First-principles data

crystal & space group & system & theory & remark & calculated band gap [eV] & experiment \\
\hline
B20 CoSi & - & -1.5% uniaxial strain along [111] & HISS & - & 0.0 & - \\
CdPo & F-43m, cubic & - & HSE & without spin-orbit coupling & 0.2 & - \\
Ba2SiSe4 & Pnma & - & HSE & - & 3.1 & - \\
C10H32CuN2O14P4 & P-1 & - & r²SCAN+rVV10 & - & 2.2 & - \\
Cd5SeTe4 & R3m, rhombohedral & -3% biaxial strain in the (0001) plane & HSE & - & 1.2 & unstrained Cd5SeTe4 (alloy, F-43m): band gap = 1.43 eV (photoluminescence) \\
SrFe2(SO3)4 & P2/m, monoclinic & - & HSE & - & 2.9 & - \\
α-alane (AlH3) & - & - & MS2 & - & 3.1 & optical gap = 3.72 eV (powder, UV-vis diffuse reflectance absorption edge) \\
zero-dimensional perovskite Cs4PbBr6 & R-3c, rhombohedral & - & HSE06, corrected for spin-orbit coupling & - & 4.0 & optical gap = 3.9 eV (Pb2+ A-band transition energy) \\
La2CN2O2 & P-3m1, trigonal & on the lattice of Y2CN2O2 & DD-PBE0 & - & 5.9 & - \\
brownmillerite Sr2In2O5 & - & -0.8% uniaxial strain along [100] & LDA & - & 1.0 & - \\
MgAg2GeS4 & P-42m, tetragonal & - & HSE & - & 1.7 & - \\
Ca5(BO3)3F & Cm, monoclinic & - & GW (G0W0 from r²SCAN) & - & 7.3 & - \\
SrUO2(SeO3)2 & P-1, triclinic & - & HSE06+D3 & - & 3.9 & - \\
NaLaNb4O12 & I4/mmm, tetragonal & - & r²SCAN & - & 1.9 & - \\
Y6ScBN8 & P2/m, monoclinic & - & GGA-PBEsol & - & 0.2 & - \\
Y5ScRh3Pd3 & Imm2 & - & r²SCAN & - & 0.0 & - \\